First-principles data

r2SCAN gives SrCu2Ge2 (I4/mmm) a shear elastic modulus of 47.9 GPa, a modulus of elasticity in tension of 120 GPa, a Poisson's ratio of 0.25, a crystal density of 6.49 g/cc, a K of 80.4 GPa and a universal anisotropic index of 0.22.
r2SCAN gives rhombohedral NaLi<sub>2</sub>BiBr<sub>6</sub> (R-3) a lowest zone-center optical phonon frequency (negative if imaginary) of 47.18 cm^-1, a mean high-frequency relative permittivity of 3.530, a zero-frequency electronic refractive index (directional average) of 1.879 and a signed birefringence (n<sub>ε</sub> − n<sub>ω</sub>) of -0.175.
r2SCAN predicts that tetragonal ordered CaPd<sub>2</sub>Sn<sub>0.5</sub>Si<sub>1.5</sub> (P-4m2) has a Ca 3d PDOS at E<sub>F</sub> (states/eV/Ca atom) of 0.35, a Pd 4d PDOS at E<sub>F</sub> (states/eV/Pd atom) of 0.25, a Sn 5s PDOS at E<sub>F</sub> (states/eV/Sn atom) of 0.070, a Sn 5p PDOS at E<sub>F</sub> (states/eV/Sn atom) of 0.33 and a Si 3p PDOS at E<sub>F</sub> (states/eV/Si atom) of 0.51.
r2SCAN predicts that orthorhombic Rb<sub>2</sub>K<sub>5</sub>Au<sub>5</sub>O<sub>2</sub> (Immm) has an occupation n_4p per Rb atom of 6.0, a Rb 4p-band center vs. VBM (occupied states) of -11.03 eV, an occupation n_3p per K atom of 6.0, a K 3p-band center vs. VBM (occupied states) of -14.05 eV, an occupation n_5d per Au atom of 9.8 and an Au 5d-band center vs. VBM (occupied states) of -2.80 eV.
r2SCAN gives hexagonal gallium(III) oxide (P6<sub>3</sub>/mmc) a hole effective mass in the ab plane of 4.8 m_e and a m<sub>h</sub>* (∥ c) of 0.54 m_e.
r2SCAN + SOC gives holes in cubic Ga<sub>4</sub>As<sub>3</sub>N (P-43m) (remark: The undoped crystal's own electrons and holes change the coefficient by 10 μV/K or more up to 10²¹ per cm³ at 300 K, up to 10²¹ at 600 K and up to 10²¹ at 900 K, and the second set's often at heavier doping and lower temperature too. Those values hang on the overlap, and on giving electrons and holes the same relaxation time. r2SCAN can close a real gap. HSE06 gives these bands no gap) a peak thermoelectric power factor per relaxation time at 300 K of 15 ×10¹⁰ W/(m K² s), a peak thermoelectric power factor per relaxation time at 600 K of 51 ×10¹⁰ W/(m K² s) and a peak thermoelectric power factor per relaxation time at 900 K of 82 ×10¹⁰ W/(m K² s).
r2SCAN gives tetragonal Pt<sub>15</sub>CuZn<sub>4</sub> (P4/mmm) a density of electronic states at ε<sub>F</sub> of 0.82 per eV per atom.
r2SCAN gives tetragonal Pr<sub>2</sub>Fe<sub>2</sub>O<sub>3</sub>Te<sub>2</sub> (I4/mmm) (remark: 4f levels left out) a calculated energy gap of 0.66 eV.
r2SCAN+U gives triclinic ZnVSiO<sub>5</sub> (P-1) (evaluated at temperature T = 600 K) a κ<sub>L</sub>,a of 2.8 W/(m·K), a κ<sub>lat</sub> (b axis) of 2.5 W/(m·K) and a c-axis lattice thermal conductivity of 2.6 W/(m·K).
r2SCAN+rVV10 predicts that tetragonal Na<sub>4</sub>CdO<sub>3</sub> (I-4m2) has a bulk modulus K of 59 GPa.
r2SCAN+U gives rhombohedral CuCrF<sub>6</sub> (R-3) a shear elastic modulus of 49.1 GPa, a modulus of elasticity in tension of 114 GPa, a Poisson's ratio of 0.16, a crystal density of 4.31 g/cc, a K of 51.9 GPa and a universal anisotropic index of 2.3.
Boltzmann equation in r2SCAN+rVV10 gives monoclinic GaAl<sub>2</sub>Sb<sub>3</sub> (Cc) a r2SCAN Boltzmann-transport lattice thermal conductivity anisotropy (highest/lowest direction) at 300 K of 1.09, a lattice thermal conductivity along the least conductive direction at 300 K (BTE, r2SCAN) of 39.44 W/(m·K), a ⟨Γ/ω⟩ (phonon BTE, r2SCAN, 300 K) of 0.37 % and a BTE-calculated mean phonon thermal conductivity κ<sub>ph</sub> at 300 K using the r²SCAN functional of 40.80 W/(m·K).
r2SCAN predicts that a (110)-oriented orthorhombic CrSnO<sub>4</sub> surface (Cmmm) (outermost layer O, subsurface Cr) has a work function Φ of 6.40 eV.
r2SCAN+U gives SrZnCoF6 (P-31c) a J<sub>s</sub> of 0.27 T.
r2SCAN predicts that trigonal zinc sulphide (P3m1) has a shear elastic modulus of 35.6 GPa, a modulus of elasticity in tension of 92.8 GPa, a Poisson's ratio of 0.30, a crystal density of 4.13 g/cc, a K of 78.4 GPa and a universal anisotropic index of 0.17. Measurements on ZnS (F-43m) find a Poisson's ratio of 0.32 (295 K, Voigt-Reuss-Hill average of measured elastic constants). Measurements on ZnS (phase not stated) find a Young's modulus of 76 GPa and a density of 4 g/cm³. Measurements on ZnS (zincblende, F-43m) find a bulk modulus of 75 GPa. Measurements on ZnS (β, F-43m) find a shear modulus of 31.2 GPa.
r2SCAN+rVV10 shifted to the HSE06 gap gives monoclinic PbInS<sub>2</sub>Br (P2<sub>1</sub>/m) a 589 nm refractive index along an indicatrix axis inclined at 24° to a of 2.54, a refractive index (589 nm, 17° from c) of 2.65 and an index of refraction for b-polarized light (589 nm) of 2.81.
r2SCAN gives tetragonal LaB<sub>2</sub>C<sub>2</sub> (P4/mbm) (non-spin-polarized) an average volume per atom of 11.6 Å³/atom. As measured, LaB2C2 (P4/mbm) has a volume of 11.55 Å³/atom (diffraction).
r2SCAN+rVV10 predicts that Cs6AgCl5 (C2/m) has a m<sub>e</sub>* of 1.40 m_e.
r2SCAN+rVV10 predicts that MgCdSe2 (Pmn21) has an energy separation between the two highest valence bands of 0.11 eV.
r2SCAN gives BaPt2Si2 (C2/m) an average interband dielectric loss factor ε″ over the 800–2500 nm band of 11.
r2SCAN+D3(BJ) predicts that tetragonal SrSb<sub>4</sub>O<sub>6</sub>Br<sub>2</sub> (I4/mmm) (biaxial ε<sub>∥</sub> = -0.75%, (001) plane) has an average volume per atom of 17.7 Å³/atom.
HSE06 + SOC predicts that electrons in rhombohedral ordered ZnSe<sub>0.25</sub>S<sub>0.75</sub> (R3m) has a peak thermoelectric power factor per relaxation time at 300 K of 1.7 ×10¹⁰ W/(m K² s), a peak thermoelectric power factor per relaxation time at 600 K of 4.8 ×10¹⁰ W/(m K² s) and a peak thermoelectric power factor per relaxation time at 900 K of 8.6 ×10¹⁰ W/(m K² s).
r2SCAN predicts that monoclinic ordered YGa<sub>1.5</sub>Al<sub>0.5</sub> (Cm) has an ε′(633 nm) of 6.1 and an ε″(633 nm) of 20.
r2SCAN gives the SiGe(100)–Li interface an interface energy per unit area of -0.950 J m⁻².
HSE06 gives H on C's site in B4C (Cm) (site 2a at 0.57 0 0.92) a ZPL energy for electron capture by the 0 charge state of 2.79 eV, a lattice reorganization energy λ (e⁻ capture, initial q = 0) of 0.60 eV, an avg. phonon energy (e⁻ capture at q = 0) of 86 meV, a S (Huang–Rhys, lower bound) for e⁻ capture at q = 0 of 7.0, a classical ΔE<sub>b</sub> for nonradiative electron capture at charge 0 of 1.99 eV and an emission peak energy for radiative electron capture in charge state 0 of 2.19 eV.
MACE-MPA-0 (machine-learned potential) predicts that orthorhombic ZrSi<sub>4</sub>C<sub>2</sub>Ge<sub>3</sub> (Imm2) has a lowest zone-center optical phonon frequency (negative if imaginary) of 60.84 cm^-1.
r2SCAN gives Ba2AuIn4Ga3 (P-4m2) a density of states at the Fermi level with spin-orbit coupling of 0.36 per eV per atom.
r2SCAN predicts that cubic La<sub>4</sub>AuAl<sub>12</sub> (Im-3m) has an occupation n_5d per La atom of 2.7, a centre of gravity of the occupied La 5d states with respect to the Fermi energy of -2.37 eV, an occupation n_4f per La atom of 0.1, a centre of gravity of the occupied La 4f states with respect to the Fermi energy of -1.44 eV, an occupation n_5d per Au atom of 9.5 and a centre of gravity of the occupied Au 5d states with respect to the Fermi energy of -5.55 eV.
HSE06 predicts that SrRhGe3 (I4mm) (at 2.5 GPa) has a calculated energy gap of 0.00 eV.
PET-OMat-S (machine-learned potential) gives rhombohedral ordered Mg<sub>0.4</sub>Zn<sub>0.6</sub>S<sub>0.2</sub>Se<sub>0.8</sub> (R3m) a bulk modulus K of 52 GPa.
PBEsol predicts that orthorhombic aluminium monoxide (Immm) has a calculated energy gap of 1.77 eV.
r2SCAN gives cubic NbRhSn (F-43m) a frequency of the most intense Raman mode of 187 cm^-1, a percentage of the total Raman spectral area in the strongest line of 83, a Raman scattering efficiency S of the strongest mode of 18000 ×10⁻⁹ per cm per sr, a Raman scattering efficiency dS/dΩ summed over all modes of 22000 ×10⁻⁹ per cm per sr and an isotropic average of the electronic dielectric tensor of 21.77.